Calculated properties

## Co<sub>3</sub>(AsO<sub>4</sub>)<sub>2</sub> (space group I-4, no. 82)
r2SCAN+U results
depth of the opposite-spin VBM below the overall VBM: 0.00 eV
opposite-spin conduction band edge above the CBM: 0.04 eV

## Ti<sub>2</sub>Te<sub>2</sub>S (space group P2<sub>1</sub>/m, no. 11)
r2SCAN results
G-modulus: 27.5 GPa
Young modulus: 68.8 GPa
Poisson's coefficient ν: 0.25
ρ<sub>calc</sub>: 5.42 g/cm³
inverse volume compressibility: 45.2 GPa
universal elastic anisotropy index: 1.6

## MnFe<sub>3</sub>Al<sub>2</sub> (space group Cmmm, no. 65)
optB86b-vdW+SOC results
computed band gap: 0.00 eV

## TaFeAl (space group Imma)
r2SCAN results
largest magnetic moment from the spin density integrated over an atomic sphere: 2.25 μB
min E(other magnetic orders) − min E(altermagnetic orders): -172 meV per magnetic atom

## KCoO<sub>2</sub> (space group I-42d, no. 122)
r2SCAN+U results
computed minimum direct band gap: 1.30 eV

## Rh<sub>4</sub>IrAl<sub>5</sub> (space group P4/mmm, no. 123)
r2SCAN results
computed fundamental gap including spin–orbit effects: 0.00 eV

## Na3Mn3FeS8 (space group R-3m)
r2SCAN results
average volume per atom: 19.0 Å³/atom

## SrAgW<sub>2</sub>O<sub>8</sub> (space group P-1, no. 2)
r2SCAN results
C45: -7.1 GPa
C46: -10.8 GPa
C56: -12.3 GPa

## HfFe<sub>6</sub>Ge<sub>6</sub> (space group P6/mmm, no. 191)
r2SCAN results
N(E<sub>F</sub>): 0.22 per eV per atom

## FeNi<sub>6</sub> (space group R-3m, no. 166)
r2SCAN results
average volume per atom: 10.7 Å³/atom

## V<sub>2</sub>PdC (space group R3m, no. 160)
PBEsol results
wavenumber of the lowest-lying optical phonon at the Brillouin zone centre (negative if imaginary): 109.1 1/cm

## ZrTi3C2S2 (space group P3m1)
HISS results
density of electronic states g(E) within roughly 0.4 eV on either side of the Fermi level: 0.224 states/eV per atom

## YbAl<sub>3</sub>AmO<sub>7</sub> (space group Cmm2, no. 35)
HSE06 results
computed minimum direct band gap: 0.15 eV

## NaAgZr2F11 (space group P-1)
r2SCAN results
phonon free energy F<sub>ph</sub>(50 K): 47 meV per atom
phonon free energy F<sub>ph</sub>(100 K): 44 meV per atom
phonon free energy F<sub>ph</sub>(200 K): 29 meV per atom
phonon free energy F<sub>ph</sub>(298 K): 4 meV per atom
phonon free energy F<sub>ph</sub>(600 K): -110 meV per atom
phonon free energy F<sub>ph</sub>(1000 K): -319 meV per atom

## MnNi (space group Cmmm, no. 65)
PBEsol results
remark: doubtful
ρ<sub>calc</sub>: 8.509 g/cm³
mean nearest-neighbour distance: 2.459 Å
unit-cell parameter a: 3.590 Å
unit cell dimension b: 10.74 Å
c-axis lattice parameter: 3.451 Å
avg. NN distance at the Ni site (12 neighbors): 2.504 Å

## CuI (space group P4/nmm, no. 129)
r2SCAN+rVV10 results
I quadrupolar coupling constant C<sub>Q</sub> (absolute value): 230 MHz
frequency of the uppermost I NQR line: 69.1 MHz

## Sb2S3 (space group C2/m), (20-1) surface, ending in SbS over SbS and S, from the bulk band edges
HSE06 results
surface electron affinity: 3.53 eV

## CrB<sub>4</sub> (space group Immm, no. 71), (001) biaxial strain, ε = -0.8%
HSE06 results
remark: without LO-TO splitting
highest-frequency Γ mode without LO–TO splitting: 1010 1/cm

## LaMoGe3 (space group P63/mmc)
r2SCAN results
bulk elastic modulus: 117 GPa

## 67.5SiO<sub>2</sub>–25La<sub>2</sub>O<sub>3</sub>–7.5ZrO<sub>2</sub> glass (mol%)
r2SCAN+rVV10 results
remark: a learned potential made the glass; this method failed its lab check; its conductivities tend to be low
diffuson thermal conductivity (Allen-Feldman) at 300 K: 0.630 W/m-K
300 K thermal diffusivity: 0.313 mm²/s

## CsBr(110)/InP(110) heterointerface
r2SCAN+rVV10 with HSE06 band edges results
VBM of the film relative to the substrate: -2.15 eV
CBM of the film relative to the substrate: 2.03 eV

## BaFe6Co6B6 (space group R-3m)
r2SCAN results
E<sub>f</sub>: -0.13 eV/atom

## Ba<sub>2</sub>AmIrO<sub>6</sub> (space group Fm-3m, no. 225)
r2SCAN results
local magnetic moment on Am: 4.92 μB
local magnetic moment on Ir: -0.63 μB
local magnetic moment on O: -0.12 μB

## SrO<sub>2</sub> (space group I4/mmm, no. 139)
r2SCAN results
remark: without LO-TO splitting
highest-frequency Γ mode without LO–TO splitting: 928 1/cm
experiment: highest zone-centre phonon = 865 cm⁻¹ (powder, Raman)